formula & space group & case & theory & remark & result & expt. \\
\hline
NaMgSb & P4/nmm & -1% uniaxial deformation along [110] & PBEsol & - & unit cell dimension a 4.598 Å; lattice parameter c 7.636 Å; volumetric mass density 3.478 g/cm^3; avg. NN distance rNN 2.979 Å; shortest Na–X distance (X in the first shell) 3.166 Å; maximum distance from Na to its first-shell neighbors 3.936 Å & unstrained NaMgSb (P4/nmm): a = 4.653, c = 7.64 Å (diffraction) \\
orthorhombic calcium stannate (001) grown on tetragonal InGaP2(100) [zincblende (110)] & - & - & r2SCAN+rVV10 with HSE06 band edges & - & VBM of the film relative to the substrate -2.56 eV; CBM of the film relative to the substrate -0.13 eV & - \\
C10H13NO4 & P-1 & - & r2SCAN+rVV10 & - & E(VB) − E(VB−1) 0.07 eV & - \\
Ba2PtO4 & Cmmm & - & PBEsol & - & lowest optical phonon frequency at Γ (imaginary shown as negative) 64.58 cm-1 & - \\
LaHf2F11 & Ibam & - & r2SCAN & - & calculated bandgap energy 7.27 eV & - \\
AsSO5 & P-1 & - & r2SCAN & - & formation energy relative to the convex hull 99 meV/atom; atomization energy per atom 3.98 eV/atom; volumetric mass density 3.63 g/cm^3 & - \\
ReCoB & Pnma & - & r2SCAN & - & mean net atomic charge of Re from Bader analysis 0.52 e; mean net atomic charge of Co from Bader analysis -0.01 e; mean net atomic charge of B from Bader analysis -0.51 e & - \\
La2Mg3 & P4/mmm & - & r2SCAN & - & volumetric mass density 3.89 g/cm^3 & - \\
ErMnIr4 & F-43m & - & PBEsol & not the ground state & formation energy from the elements -0.20 eV/atom & - \\
A15 V3Ge & Pm-3n & - & MS2 & - & C33 327 GPa; C44 53.5 GPa; C66 53.5 GPa & C44 = 69.8 GPa (at room temperature, by ultrasonic pulses, on a single crystal) \\
K3TaSeTe3 & R3m & +2.4% uniaxial strain along [1-100] & HSE06 & - & calculated bandgap energy 2.04 eV & - \\
monoclinic zirconium oxide & P21/c & N(O)-Nb(Zr) pair & r2SCAN & N_O–Nb_Zr(+6) may not be converged & Eb for N(O)^+5 + Nb(Zr)^+1 → (N(O)–Nb(Zr))^+6 (energy released on pairing) -0.53 eV & - \\
ordered Mg0.25Cd0.75Se & P-43m & Cd(Mg) defect, at the allowed chemical potentials that minimize its formation energy & r2SCAN+rVV10 with HSE06 band edges & - & formation energy with the Fermi level at midgap -0.03 eV & - \\
Li4CrWPo2O12 & P1 & - & r2SCAN & - & V/N 11.6 A^3/atom & - \\
SrYTi2O6 & Pmn21 & - & r2SCAN & - & magnetic moment per atom 0.10 μB/atom & - \\
TaP4S6Cl5 & P-1 & - & r2SCAN+rVV10 & - & calculated bandgap energy 2.28 eV & - \\
Nb2W3 & I4/mmm & - & r2SCAN & - & 450 nm reflectance 54 %; 550 nm reflectance 56 %; 633 nm reflectance 59 %; 650 nm reflectance 60 % & - \\
SmPt2Si2 & P4/nmm & - & r2SCAN & - & 450 nm reflectance 36 %; 550 nm reflectance 43 %; 633 nm reflectance 46 %; 650 nm reflectance 48 % & - \\
orthorhombic Gd3NbO7(111) grown on orthorhombic silicon disulfide (110) & - & - & r2SCAN+rVV10 with HSE06 band edges & 4f levels left out & VBM of the film relative to the substrate 0.26 eV; CBM of the film relative to the substrate 0.65 eV & - \\
C7H7MgNO6 & C2/c & - & HSE06 & - & optical permittivity ε_opt 2.65; refractive index n 1.63; birefringence 0.274; reflectivity below the band gap 0.057; electronic dipole polarizability 17.0 Å³ per formula unit & - \\
FeB-type LaCu & - & - & r2SCAN & - & pressure shift rate of the highest-frequency vibrational mode 8.1 cm-1/GPa; −∂ln ν/∂ln V for the topmost phonon mode 2.70; minimum Grüneisen coefficient of vibrational modes with wavenumbers of at least 50 cm-1 -0.2; K0 52 GPa & - \\
lithium ytterbium oxide(001) surface & I41/amd & terminated by O over LiYb & r2SCAN & - & surface energy per unit area 0.79 J m-2 & - \\
Na2GeTeO6 & P-31c & - & r2SCAN shifted to the HSE06 gap & - & photon energy at which the direct absorption coefficient reaches 1 μm⁻¹ 5.28 eV; calculated absorption onset relative to the band gap 0.42 eV; photon energy at which the direct absorption coefficient reaches 10 μm⁻¹ 5.64 eV; 589 nm absorption coefficient due to k-conserving transitions 0.00 per μm; photovoltaic efficiency limit of a 0.5 μm film from direct optical transitions 0.0 % & - \\
AgIn8Bi2 & C2/m & - & r2SCAN & - & electronic density of states at the Fermi level N(EF) 0.43 per eV per atom & - \\